r2SCAN+rVV10 run on Fr₂CuCrS₄ (Fddd, No. 70) finished: computed band gap with spin-orbit coupling = 0.00 eV
r2SCAN+rVV10 run on fcc Pd(100) on orthorhombic Sb₂Se₃(100) finished: shortest distance across = 2.40 Å, interface dipole = -0.01 eV
r2SCAN+U and HSE06 run on rhombohedral LaFeO3 (R-3c) (remark: has imaginary modes) finished: highest polar longitudinal frequency = 667 cm-1
r2SCAN shifted to the HSE06 gap run on Ag₃RuI₂F₆ (C2/m, No. 12) finished: refractive index at 589 nm (at 30° from a) = 1.90, refractive index at 589 nm (along b) = 1.92, refractive index at 589 nm (at 31° from c) = 2.18
r²SCAN run on BaCuGa (Pnma), (211) surface finished: work function = 2.3 eV
r²SCAN run on ZrMnSi2 (Immm) finished: volume = 15 Å³/atom; vs experiment: volume 14.72 Å³/atom (diffraction)
r2SCAN+U run on GdMoO₄ (I4₁/amd, No. 141) finished: distance to the next valence band of its spin = 0.22 eV
r²SCAN run on γ2-AuZn₃ finished: interband ε2 (3 eV) = 15, interband ε2 (5 eV) = 3.7
r2SCAN+rVV10 run on K₅OCl (C2/c, No. 15) finished: quadrupole coupling size (Cl) = 2.06 MHz, highest NQR line (Cl) = 1.09 MHz
r²SCAN run on SrLaIn₂ (P4/mmm, No. 123) finished: states at the Fermi level = 0.60 per eV per atom
r²SCAN run on Y₃SnN (Cmcm, No. 63) finished: formation energy = -1.2 eV/atom
PBE+D3 run on MnSn2 (I4/mcm) finished: spin moment of Mn = 2.36 μB; vs experiment: ordered moment 2.33 μB (for Mn)
r²SCAN run on Sc₂Pt₄InGe (Amm2, No. 38) finished: electrons per atom (filled shells, In 5p) = 2.3, band centre from the Fermi level (filled shells, In 5p) = -3.64 eV, electrons per atom (filled shells, Ge 4s) = 1.5, band centre from the Fermi level (filled shells, Ge 4s) = -9.22 eV, electrons per atom (filled shells, Ge 4p) = 2.9, band centre from the Fermi level (filled shells, Ge 4p) = -4.22 eV
HSE06 run on K₂OsBr₆ (I4/mmm, No. 139) finished: electronic permittivity = 3.94, refractive index = 1.99, birefringence = 0.090, reflectance below the gap = 0.109, electronic polarisability = 31.7 Å³ per formula unit
r2SCAN+rVV10 with HSE06 band edges run on bcc Mo(111) on top of α-SrUO₄(011̄2) (remark: this method failed a lab check: a barrier's change between two metals on one substrate) finished: electron barrier = 0.54 eV, hole barrier = 2.83 eV
HSE06 run on CaAl₂Se₂S₂ (Cccm, No. 66), (011) surface plane, terminated by SeS over Al, from the bulk band edges finished: surface ionization energy = 7.1 eV
PBEsol run on MgHgS2 (P3m1), +2.25% uniaxial strain along [1-100], other dimensions held (remark: without LO-TO splitting) finished: highest zone-center phonon frequency = 340 cm-1
r2SCAN+rVV10 with HSE06 band edges run on cubic Dy₂O₃(110)/cubic Cs₂PbCl₆(110) interface (remark: 4f levels left out) finished: valence offset (film less substrate) = 1.43 eV, conduction offset (film less substrate) = 4.50 eV
r2SCAN shifted to the HSE06 gap run on RbLiInF₅ (C2/c, No. 15) finished: refractive index at long wavelengths = 1.41, electronic permittivity = 1.98, refractive index at 589 nm = 1.41, birefringence at long wavelengths = 0.013, birefringence at 589 nm = 0.014, Abbe number = 88
r2SCAN+rVV10 run on MnScInSe₃ (Cmcm, No. 63) finished: largest spin moment within a sphere = 4.03 μB
r²SCAN run on V₆PtAu (Pm3̄, No. 200) finished: field gradient Vzz (V) = 0.89 ×10²¹ V/m², field gradient's asymmetry (V) = 0.79, quadrupole coupling size (V) = 1.11 MHz, highest NQR line (V) = 0.223 MHz
r²SCAN run on Ca₃TeO₆ (R3̄, No. 148) finished: formation energy = -2.6 eV/atom
HSE06 run on Ti₂Ni₃ (Cmcm, No. 63), (001) surface plane, 6.4 Å film finished: density of states within about 0.2 eV of the Fermi level = 0.467 states/eV per atom
r2SCAN+rVV10 run on BaPa2Se5 (I4/mcm) finished: formation energy = -1.9 eV/atom